When Ti2Zn5Al (Pbam, orthorhombic) is calculated with r²SCAN, the product of resistivity and electron mean free path along the least favourable axis is 16.4 ×10⁻¹⁶ Ω m². We ran HSE06 + SOC on electrons in zinc-blende CdS (F-43m) and found that its peak thermoelectric power factor per relaxation time at 300 K is 1.7 ×10¹⁰ W/(m K² s), its peak thermoelectric power factor per relaxation time at 600 K is 4.6 ×10¹⁰ W/(m K² s) and its peak thermoelectric power factor per relaxation time at 900 K is 8.2 ×10¹⁰ W/(m K² s). When LaThTaN4 (I4mm, tetragonal) is calculated with r²SCAN, the ΔHf is -1.67 eV atom⁻¹. We ran HSE on Sr2CdAsP (Cmc21, orthorhombic) and found that its computed minimum direct band gap is 1.39 eV and its computed band gap including spin-orbit coupling is 1.37 eV. When Cs3Re2OCl10 (I4/mmm, tetragonal) is calculated with r2SCAN + SOC, the MAE/V is 4.67 MJ/m³ and the E_MCA is 6.9 meV per magnetic atom. We ran r²SCAN on the Fe2NiB (021) surface (Pnma, orthorhombic) and found that its workfunction is 4.65 eV. We ran r2SCAN+rVV10 on CsHg2InCl8 (P-1) and found that its modulus of the indium nuclear quadrupole coupling e²Qq/h is 227 MHz and its max. NQR freq. (In) is 35.2 MHz. We ran r²SCAN on Ga2Al3As5 (Cm) and found that its frequency of the lowest Γ-point optical mode (negative values denote imaginary frequencies) is 76.20 1/cm. When F-43m SiGe(110) on P21/c Ca3WO6(001), fit 2 is calculated with r2SCAN+rVV10, the work of separation is 1.60 J/m^2, the d_min (film–substrate) is 1.68 Å and the interfacial dipole energy is 2.81 eV. We ran r²SCAN on V4Mo2In3C3 (C2/c) and found that its V 3d PDOS at EF (states/eV/V atom) is 1.20, its Mo 4d PDOS at EF (states/eV/Mo atom) is 0.90, its In 5s PDOS at EF (states/eV/In atom) is 0.023, its In 5p PDOS at EF (states/eV/In atom) is 0.14 and its C 2p PDOS at EF (states/eV/C atom) is 0.070. When Sr2CaSnS4 (P2/m, monoclinic) is calculated with r2SCAN+rVV10, the VB1–VB2 splitting is 1.42 eV. When LiLuSeS (P1, triclinic) is calculated with HSE, the bulk modulus K is 48 GPa. When Ti8FeCu3 (P4/mmm) is calculated with r²SCAN, the avg. Bader vol. (Ti) is 13.1 Å3, the avg. Bader vol. (Fe) is 17.4 Å3 and the avg. Bader vol. (Cu) is 18.1 Å3. We ran r2SCAN+U on YCu3Ni4O12 (Im-3, cubic) and found that its n(Y 4d) per atom summed over filled states is 1.1, its centroid of the occupied Y 4d PDOS (EF = 0) is -3.58 eV, its n(Cu 3d) per atom summed over filled states is 9.1, its centroid of the occupied Cu 3d PDOS (EF = 0) is -4.25 eV, its n(Ni 3d) per atom summed over filled states is 8.0 and its centroid of the occupied Ni 3d PDOS (EF = 0) is -3.80 eV. When CaZn2 (P6/mmm) is calculated with r²SCAN, the DOS at EF is 0.62 per eV per atom. When cubic ZnSe (110) with a tetragonal AlInP2 (100) [zincblende (110)] overlayer is calculated with r2SCAN+rVV10, the work of separation is 1.66 J/m^2, the d_min (film–substrate) is 2.31 Å and the interfacial dipole energy is 0.135 eV. When LiGdRhSb (F-43m, cubic) is calculated with r²SCAN, the electron effective mass for density of states calculations is 1.5 mₑ, the effective DOS Nc (T = 300 K) is 4.8e+19 cm⁻³, the ΔE to next CB (same spin) is 0.51 eV, the mh is 0.34 mₑ, the density of states effective mass of holes is 1.6 mₑ and the NV (300 K) is 5.3e+19 cm⁻³. We ran HLE17 on TiSeS (Imma, orthorhombic) (m/n superlattice, m = 1, n = 1) and found that its average DOS within approximately ±0.4 eV of the Fermi level is 0.218 states/eV per atom. When orthorhombic YCuS2 (100) with a full-Heusler Co2FeAl (100) overlayer, coincidence cell 2 is calculated with r2SCAN+rVV10, the d_min (film–substrate) is 2.17 Å and the interfacial dipole energy is -0.225 eV. We ran GGA-PBEsol on FeCoPd6 (P4/mmm, tetragonal) (pressure: 5 GPa) and found that its computed bandgap energy is 0.00 eV. When Cu3POSe3 (Cm, monoclinic) is calculated with r²SCAN, the theoretical density is 5.22 g/cm3, the signed distance to the hull of all other phases (positive above) is 122 meV atom⁻¹ and the cohesive energy per atom is 3.60 eV atom⁻¹. We ran r²SCAN on MgAgSb (F-43m, cubic) and found that its computed bandgap energy is 0.66 eV. When MgAgSb (I-4c2) is measured, the band gap is 0.16 eV (estimate from experiment). When the Sc3In (110) surface (Pm-3m, cubic) (terminated by half a plane of ScIn, with 2 Sc beneath) is calculated with r²SCAN, the local moment on the scandium atoms nearest the surface is 0.04 μ_B. We ran r2SCAN+D3(BJ)-ATM on C14H20CuF12N2O2 (P2/c, monoclinic) (pressure: 1.5 GPa) and found that its cell volume per atom is 8.6 Å3/atom. Experimentally, C14H20CuF12N2O2 (P2/c) at ambient pressure has a volume of 10.31 Å³/atom (295 K, diffraction).